tetragonal NiPdPtAl (I-4m2, No. 119); r2SCAN; average volume per atom: 13.5 Å³ per atom
orthorhombic SrRh2B2 (Fddd, No. 70); r2SCAN; average volume per atom: 15.1 Å³ per atom; vs measured: volume 15.02 Å³/atom (diffraction)
BSb (P42/mnm); optB88-vdW; average volume per atom: 19.8 Å³ per atom
orthorhombic Zr6SeS3 (Amm2, No. 38); r²SCAN+rVV10; average volume per atom: 19.8 Å³ per atom